Computed values

According to r²SCAN+rVV10 shifted to the HSE06 gap, MoSeS (P-6m2, no. 187) has a real part of the refractive index at 589 nm with the electric field perpendicular to c of 5.15 and a refractive index along the c axis at 589 nm of 3.39.
At the r²SCAN shifted to the HSE06 gap level, Cu₃TaTe₂S₂ (Cmm2, no. 35) shows an index of refraction for a-polarized light (589 nm) of 3.27, a n (E ∥ b, λ = 589 nm) of 2.97 and a refractive index along the c axis at 589 nm of 3.02.
Experimentally, CH4ON2 (P-421m) has a refractive index of 1.484 (at 589 nm, in the basal plane, mineralogical optical data) and a refractive index of 1.603 (at 589 nm, along c, mineralogical optical data). At the r²SCAN+rVV10 shifted to the HSE06 gap level, urea (CH4ON2) (P-421m) shows a real part of the refractive index at 589 nm with the electric field perpendicular to c of 1.54 and a refractive index along the c axis at 589 nm of 1.64.
In the lab, CaY4Si3O13 (P63/m) shows a refractive index of 1.831 (single crystal, in the basal plane, 300 K, Nd-doped) and a refractive index of 1.816 (single crystal, along c, 300 K, Nd-doped). According to r²SCAN shifted to the HSE06 gap, CaY4Si3O13 (P63) has a real part of the refractive index at 589 nm with the electric field perpendicular to c of 1.83 and a refractive index along the c axis at 589 nm of 1.82.
According to r²SCAN shifted to the HSE06 gap, Na₃PaF₇ (Cm, no. 8) has a 589 nm refractive index along an indicatrix axis inclined at 15° to a of 1.43, a refractive index at 589 nm at 20° to the c axis of 1.44 and a n (E ∥ b, λ = 589 nm) of 1.44.
At the r²SCAN shifted to the HSE06 gap level, perovskite BaHfS₃ shows an index of refraction for a-polarized light (589 nm) of 3.14, a n (E ∥ b, λ = 589 nm) of 3.17 and a refractive index along the c axis at 589 nm of 3.14.
At the r²SCAN shifted to the HSE06 gap level, K₂CuPdF₆ (I4/mmm, no. 139) shows a real part of the refractive index at 589 nm with the electric field perpendicular to c of 1.88 and a refractive index along the c axis at 589 nm of 1.81.
According to r²SCAN+rVV10 shifted to the HSE06 gap, SnP₂Se₃S₃ (R3, no. 146) has a real part of the refractive index at 589 nm with the electric field perpendicular to c of 3.16 and a refractive index along the c axis at 589 nm of 2.82.